DFT results

| formula | symmetry | case | theory | remark | result | expt. |
|---|---|---|---|---|---|---|
| MnTiF6 | Fm-3m | +2% uniaxial strain along [111] | PBEsol+U | - | average volume per atom 15.5 Å^3/atom | - |
| Al3AgAs2Te2 | No. 115 | Sr atom occupying an Ag lattice site | r2SCAN+rVV10 with HSE06 band edges | - | (1+/0) charge transition level above the VBM 1.48 eV; (1+/0) charge transition level below the CBM 0.06 eV | - |
| Ga6LiSi | No. 166 | (10-11) facet | r2SCAN+rVV10 | - | γ_surf 1.12 J m-2 | - |
| Fe4Au | I4/m | - | r2SCAN | - | magnetic moment on the iron atom 2.96 μB; magnetic moment on the gold atom 0.14 μB | - |
| Sn2AlHf5 | No. 140 | (1 0 1) facet, terminated by Hf over Sn | r2SCAN | - | outward relaxation of surface Hf atoms relative to the slab center -0.27 angstrom | - |
| Na4SnTe4 | P-421c | - | r2SCAN | - | net magnetic moment μ 0.00 μ_B/atom | - |
| Pb4Au4YLa3 | No. 12 | - | HSE06 | - | average volume per atom 26.8 Å^3/atom | - |
| Ba2CuAs2O8 | No. 12 | - | r2SCAN | - | cv at 298 K 0.403 J/g·K | - |
| Sc2Ni2O7 | No. 227 | Hf atom occupying a Sc lattice site | r2SCAN with HSE06 band edges | further charges may be stable | (1+/0) charge transition level above the VBM 1.97 eV; (1+/0) charge transition level below the CBM 0.03 eV | - |
| Nb2CAs MAX phase | No. 194 | - | r2SCAN | - | bare plasma frequency ωpl 5.16 eV; √⟨v_F²⟩ 6.71 ×10⁵ m/s; figure of merit ρ0λ 12.7 ×10⁻¹⁶ Ω m²; plasma frequency along the direction where it is lowest 4.81 eV; Drude plasma energy (maximum over directions) 5.80 eV; figure of merit ρλ along the optimal transport axis 10.7 ×10⁻¹⁶ Ω m² | - |
| C15 Zn2Mg | No. 227 | - | r2SCAN | - | shear modulus 47.4 GPa; modulus of elasticity 117 GPa; Poisson ratio 0.24; mass density 5.34 g/cc; bulk modulus of elasticity 74.2 GPa; universal elastic anisotropy index 0.28 | Zn2Mg (P63/mmc): shear modulus = 32.6 GPa (single crystal, Hill average of measured single-crystal elastic constants), Poisson's ratio = 0.27 (single crystal, from measured single-crystal elastic constants), bulk modulus = 60.2 GPa (single crystal, Hill average of measured single-crystal elastic constants); Zn2Mg (η', distorted Ni2In (B8_2) type, P21/m): density = 4.34 g/cm³ (density from lattice constants, precipitate in Al-Zn-Mg alloy, electron diffraction); Zn2Mg (hexagonal Laves, P63/mmc): Young's modulus = 68.65 GPa (polycrystal) |
| IrPtAg | P4/nmm | - | r2SCAN | - | DOS at the Fermi level 0.61 per eV per atom | - |